Simulation summary

Compound & Space group & Case & Theory & Remark & Result & experimental value \\
\hline
AlTaO4 & I41/a & - & r2SCAN & - & cell volume per atom 9.6 Å³/atom & AlTaO4 (C2/m): volume 11.73 Å³/atom (diffraction) \\
HfP2ScTi2 & No. 107 & - & PET-MAD-S 1.6 (machine-learned potential) & - & arithmetic mean of the Voigt and Reuss shear moduli 77.56 GPa; isotropic Young's modulus in the Voigt–Reuss–Hill (VRH) scheme 194.2 GPa; elastic constant C11 195.1 GPa; elastic constant C12 106.3 GPa; elastic constant C13 78.31 GPa; elastic constant C33 263.6 GPa & - \\
AlN & No. 225 & N vacancy (V_N) & DD-RSH-CAM & - & charge-state transition level (0/-) referenced to the VBM 5.35 eV; charge-state transition level (0/-) under the CBM 1.43 eV & - \\
CSi6Sn3 & No. 44 & - & r2SCAN & - & unit-cell parameter a 3.906 Å; lattice parameter b 3.928 Å; cell length c 28.35 Å; D_calc 4.097 g/cm3; mean NN distance 2.344 Å & - \\
ZrTi2In & P4/mmm & - & r2SCAN & - & absolute value of the nuclear quadrupole coupling constant of titanium 14.8 MHz; highest nuclear quadrupole resonance frequency of titanium 3.14 MHz; Vzz at the In nucleus 2.47 ×10²¹ V/m²; In-site field-gradient asymmetry parameter 0.00; absolute value of the nuclear quadrupole coupling constant of indium 46.2 MHz; highest nuclear quadrupole resonance frequency of indium 7.70 MHz & - \\
HfO6VW & No. 149 & - & PBEsol & not the ground state & E_form -2.55 eV per atom & - \\
WS2 (0001) (P6_3/mmc) on top of CdP2 (100) (Pna2_1) & - & - & r2SCAN+rVV10 with HSE06 band edges & - & valence-band edge of WS2 above that of CdP2 -0.39 eV; conduction-band edge of WS2 above that of CdP2 -1.00 eV & - \\
Al2S3 & No. 9 & - & r2SCAN & - & specific isochoric heat capacity cv at T = 298 K 0.692 J/(g K) & - \\
NiRh8 & No. 139 & - & r2SCAN & - & avg. Bader charge (Ni) 0.23 e; avg. Bader charge (Rh) -0.03 e & - \\
Ba2CaMgSe6Zn2 & No. 12 & - & r2SCAN & - & cell volume per atom 26.5 Å³/atom & - \\
Pt3Sr2 & No. 64 & - & r2SCAN & - & avg. Bader charge (Sr) 1.39 e; avg. Bader charge (Pt) -0.92 e & - \\
O3Pb2 & No. 148 & H interstitial (H_i), in equilibrium with the phases into which the crystal would decompose & r2SCAN+rVV10 with HSE06 band edges & further charges may be stable & formation energy in the +1 charge state with the Fermi level at the valence band maximum -0.46 eV; formation energy in the -1 charge state with the Fermi level at the valence band maximum 2.74 eV & - \\
In2SiTe6 & No. 15 & - & r2SCAN+rVV10 & - & elastic constant C46 6.2 GPa & - \\
BaCa2Sr3 & No. 123 & - & r2SCAN & - & Ba-site field-gradient asymmetry parameter 0.00; Ca-site field-gradient asymmetry parameter 0.00 & - \\
Cr15NiO24 & No. 146 & - & r2SCAN+U & - & N(EF) 0.26 per eV per atom & - \\
Br3ClOs & No. 9 & - & r2SCAN+rVV10 & - & average Bader volume of Os 15.1 Å³; average Bader volume of Br 30.1 Å³; average Bader volume of Cl 29.0 Å³ & - \\
B6Ba6O18SrZr & No. 148 & Sr vacancy (V_Sr) & r2SCAN with HSE06 band edges & further charges may be stable & full width at half maximum of the emission band at 300 K for electron capture at charge -1 0.77 eV & - \\
Al3NP2 & No. 44 & at 10 GPa & HSE06 & - & longest N bond length in the first coordination shell 1.969 Å; volume change -7.229 % & - \\
K3NaSn2Zn2 & No. 6 & - & HSE06 & - & theoretical minimum vertical gap between the valence and conduction bands 0.82 eV; theoretical fundamental gap including spin–orbit effects 0.46 eV; theoretical minimum direct band gap with spin-orbit coupling 0.82 eV & - \\
AgBiCl2S & No. 63 & S on the Cl site (S_Cl) & r2SCAN with HSE06 band edges & - & number of unpaired electrons in the +1 charge state 0.00; number of unpaired electrons in the 0 charge state 1; number of unpaired electrons in the -1 charge state 0.00 & - \\
AgInGeSe4 & I-4 & at 300 K & r2SCAN+rVV10 & - & median heat-carrier MFP 78 nm; median vg of heat-carrying phonons 1.7 km/s; median lifetime of heat-carrying phonons 43 ps & - \\
GaSi3Zr5 & No. 193 & - & r2SCAN & - & minimum zirconium–gallium bond distance d_min 2.68 Å; minimum zirconium–silicon bond distance d_min 2.79 Å; distance between nearest zirconium atoms 2.84 Å & - \\
hexagonal antiperovskite Ba3SbN & P63/mmc & - & r2SCAN+rVV10 & - & Δa/a0 in percent at a ΔV/V0 of 1% 0.35; linear strain along c (%) per 1% increase in volume 0.29 & - \\
Ga3Mg & No. 139 & - & r2SCAN & - & Ga 4s projected DOS at the Fermi level (states/eV per Ga atom) 0.11; Ga 4p projected DOS at the Fermi level (states/eV per Ga atom) 0.28 & - \\
C10H10N8 & No. 14 & - & r2SCAN+rVV10 & - & minimum hydrogen–nitrogen bond distance d_min 1.01 Å; minimum carbon–hydrogen bond distance d_min 1.09 Å; minimum carbon–nitrogen bond distance d_min 1.32 Å & - \\
Be2TeSe & I-42d & F on Se's site & r2SCAN with HSE06 band edges & - & emission FWHM at 300 K for hole capture in charge state 0 0.51 eV & - \\
C14H4Br10 & P-1 & - & r2SCAN+rVV10 & - & energy above hull (E_hull) 210 meV per atom; cohesive energy of the solid 4.58 eV per atom; D_calc 3.39 g/cm3 & - \\
ZrTe2 (0001) (P-3m1)/GaN (10-10) (P6_3mc) stack & - & - & r2SCAN+rVV10 & - & shortest film–substrate distance 2.85 Å; interface dipole potential step ΔV -0.168 eV & - \\
AuBa6Pt & No. 163 & - & r2SCAN & - & shear modulus of elasticity 7.7 GPa; Young's modulus 19.5 GPa; negative ratio of transverse to axial strain 0.26; D_calc 4.86 g/cm3; bulk modulus (K) 13.6 GPa; universal anisotropic index 0.18 & - \\
Ag5CaSc4 & No. 123 & - & r2SCAN & - & elastic constant C11 104 GPa; elastic constant C12 60.6 GPa; elastic constant C13 59.2 GPa; elastic constant C33 110 GPa; elastic constant C44 35.1 GPa; elastic constant C66 40.2 GPa & - \\
GeMo2Nb4Si3 & No. 8 & - & HSE06 & doubtful: it includes the strain energy of another functional's geometry & energy difference ΔE with respect to the Amm2 ordered configuration 1.415 meV per atom & - \\
C12H24Ba2Cl2N4NiO18 & No. 2 & - & HSE06 & - & largest sphere-integrated Ni moment magnitude 1.71 μB & - \\